51R-SiC [R3m], +2.4% [0001] uniaxial strain by DFT-r2SCAN => volume 10.5 Å3/atom; vs experiment: unstrained SiC (51-layer polytype, R3m): volume = 10.34 Å³/atom (diffraction)
Ce2SiO4Te [Pbcm] by r2SCAN+U => volume 16.5 Å3/atom; vs experiment: volume = 16.33 Å³/atom (153 K, diffraction)
PdPt$_4$Au$_4$ [I4/mmm] by DFT-r2SCAN => volume 16.2 Å3/atom
YZn$_4$Ga$_2$ [Cmmm], at 5 GPa by r2SCAN+SOC => volume 16.0 Å3/atom
Ta$_3$V$_4$C$_5$As$_3$ [P3m1] by DFT-r2SCAN => volume 12.9 Å3/atom
thoreaulite (SnTa$_2$O$_6$) by DFT-r2SCAN => volume 13.0 Å3/atom; vs experiment: SnTa2O6 (Cc): volume = 12.85 Å³/atom (diffraction)
LaAgMo2O8 [I-4] by SevenNet-l3i5 (machine-learned potential) => volume 14.5 Å3/atom
CuMgSnVO6 [P-1] by r2SCAN+U => volume 11.6 Å3/atom
stannite-type Cu$_2$ZnSiS$_4$, (110) plane strained biaxially by +1.6% by DFT-HSE06 (remark: doubtful: the cell isn't fully relaxed) => volume 18.6 Å3/atom; vs experiment: unstrained Cu2ZnSiS4 (Pmn21): volume = 18.26 Å³/atom (296 K, diffraction)
Ca$_3$Ni$_8$Zn [R3m] by DFT-r2SCAN => volume 14.2 Å3/atom
Rh4AuAl5 [P4/mmm] by DFT-r2SCAN => volume 13.8 Å3/atom
BaAg$_2$SiTe$_3$Se [Cm] by DFT-PBEsol => volume 29.3 Å3/atom
Sc2HfN3 [P-3m1] by DFT-r2SCAN => volume 11.4 Å3/atom
Cs$_2$NaIrF$_6$ [Fm$\bar{3}$m] by DFT-r2SCAN => volume 16.8 Å3/atom
Ag$_2$CdSiSe$_4$ [Pmn2$_1$] by DFT-HSE06 => volume 25.9 Å3/atom
ScAg$_2$GaS$_4$ [I$\bar{4}$] by DFT-HSE06 => volume 23.1 Å3/atom
LaBiFe2O6 [R3] by r2SCAN+U => volume 12.3 Å3/atom
K$_2$TlCeBr$_6$ [P2$_1$/c] by r2SCAN+U => volume 37.8 Å3/atom
CaCd$_2$ZnTe$_4$ [R3m] by DFT (LDA) => volume 33.7 Å3/atom
RaEuAgS3 [C2/m] by r2SCAN+rVV10 => volume 25.9 Å3/atom
HfZr$_2$Ir$_3$ [Immm] by DFT-r2SCAN => volume 18.1 Å3/atom
K$_2$LaSb$_3$O$_{10}$ [I4$_1$/amd] by DFT-r2SCAN => volume 13.8 Å3/atom
TlAg$_2$YBr$_6$ [R3] by r2SCAN+rVV10 => volume 30.6 Å3/atom
Ga$_4$Al$_2$P$_4$SbAs [Cmmm] by DFT-r2SCAN => volume 18.2 Å3/atom